| formula | space group | system | theory | remark | bulk resistivity at room temperature [μΩ cm] | expt. |
|---|---|---|---|---|---|---|
| Pt2Al3 | P-3m1 | -0.5% uniaxial strain along [0001] | GGA-PBEsol | - | 6.1 | - |
| β-lithium aluminide | Fd-3m | - | r2SCAN meta-GGA | doubtful: the k-mesh, or the interpolation on it, may be too coarse | 39.2 | resistivity 10 μΩ cm (NaTl type, approximate value) |
| rutile-type rhodium(IV) oxide | - | - | GGA-PBEsol | - | 10.2 | RhO2 (P42/mnm): resistivity 80 μΩ cm (film, 295 K) |
| anti-NiAs-type niobium(III) nitride | - | -1% biaxial strain in the (0001) plane | r2SCAN meta-GGA | - | 17.9 | unstrained NbN (phase not stated): resistivity 78 μΩ cm |
| ScMgRhPt | P4_2/mmc | - | r2SCAN meta-GGA | - | 7.7 | - |
| body-centered cubic elemental rubidium | - | at 4.5 GPa | GGA-PBEsol | - | 6.9 | Rb (bcc (A2), Im-3m) at ambient pressure: resistivity 11.29 μΩ cm |
| NbGa3 | I4/mmm | - | GGA-PBEsol | - | 24.2 | - |
| rock salt hafnium(IV) carbide | - | +4.5% shear strain between [001] and [110] | GGA-PBEsol | - | 13.1 | unstrained HfC (rock salt, Fm-3m): resistivity 45 μΩ cm |